Task: estimate the r2SCAN result for strontianite (SrCO3) in Pnma (no spin).
Answer: volume 13 Å³ per atom
Experiment gives SrCO3 (Pnma) a volume of 12.76 Å³/atom (diffraction).

Task: estimate the r2SCAN+rVV10 result for a rock-salt PaN(100)/orthorhombic Sr3GeO(010) junction.
Answer: shortest distance across 2.11 Å and interface dipole 0.45 eV